DFT results

[HSE06] YGaS3 in Ama2: high-frequency dielectric constant ε_∞ = 4.79, refractive index = 2.19, birefringence magnitude = 0.283, reflectance R (hν < E_g) = 0.139, α_el = 16.9 Å³ per formula unit
[r2SCAN+U and HSE06] Sr2VO4 in P21/c: high-frequency dielectric constant ε_∞ = 3.51, lattice contribution to the permittivity ε_latt = 10.9, refractive index = 1.87, birefringence magnitude = 0.057, reflectance R (hν < E_g) = 0.092, α_el = 11.5 Å³ per formula unit [measured: Sr2VO4 (I4/mmm): electronic permittivity = 5.83 (polycrystal, 280 K, Lorentz fit to infrared reflectivity)]
[r2SCAN] AlTa₃O₉ in P-6c2: high-frequency dielectric constant ε_∞ = 2.65, frequency of the lowest Γ-point optical mode = -48 cm⁻¹, highest optical phonon frequency for q → 0 including the nonanalytic term = 1008 cm⁻¹
[HSE06] CdZnTeSe in I2₁2₁2₁: high-frequency dielectric constant ε_∞ = 6.72, refractive index = 2.59, birefringence magnitude = 0.026, reflectance R (hν < E_g) = 0.197, α_el = 17.6 Å³ per formula unit
[r2SCAN] Ba₂In₂O₅ in C2/c (remark: has imaginary modes): high-frequency dielectric constant ε_∞ = 4.34, refractive index = 2.08, birefringence magnitude = 0.092, reflectance R (hν < E_g) = 0.124, α_el = 18.8 Å³ per formula unit, highest LO frequency of the IR-active modes = 666 cm⁻¹
[HSE06] cubic ZnIn₂S₄ in Fd-3m: high-frequency dielectric constant ε_∞ = 6.24, refractive index = 2.50, birefringence magnitude = 0.000, reflectance R (hν < E_g) = 0.183, α_el = 22.9 Å³ per formula unit [measured: ZnIn2S4 (R3m): refractive index = 2.5 (single crystal, at 480 nm, interference fringes at 10 micrometre wavelength); ZnIn2S4 (phase not stated): electronic permittivity = 6 (in the basal plane, 300 K, uniaxial (non-spinel) modification, infrared)]
[HSE06] Sr₃Ni₂O₅ in Immm: high-frequency dielectric constant ε_∞ = 4.38, refractive index = 2.09, birefringence magnitude = 0.172, reflectance R (hν < E_g) = 0.125, α_el = 17.1 Å³ per formula unit
[HSE06] GaV₃O₉ in C2/c: high-frequency dielectric constant ε_∞ = 3.59, refractive index = 1.89, birefringence magnitude = 0.034, reflectance R (hν < E_g) = 0.095, α_el = 21.5 Å³ per formula unit
[HSE06] MgCdSeS in R3m: high-frequency dielectric constant ε_∞ = 4.78, refractive index = 2.19, birefringence magnitude = 0.024, reflectance R (hν < E_g) = 0.139, α_el = 13.5 Å³ per formula unit
[PBEsol+U, on the structure from r2SCAN] Tl₂MnSnTe₄ in I-42m: high-frequency dielectric constant ε_∞ = 12.96
[r2SCAN+U and HSE06] Cs2CoO3 in Cmce: high-frequency dielectric constant ε_∞ = 3.66, lattice contribution to the permittivity ε_latt = 5.52, refractive index = 1.91, birefringence magnitude = 0.157, reflectance R (hν < E_g) = 0.098, α_el = 14.6 Å³ per formula unit
[HSE06] Ca₄MnFe₃O₁₀ in P2₁/c: high-frequency dielectric constant ε_∞ = 4.34, refractive index = 2.08, birefringence magnitude = 0.063, reflectance R (hν < E_g) = 0.123, α_el = 28.0 Å³ per formula unit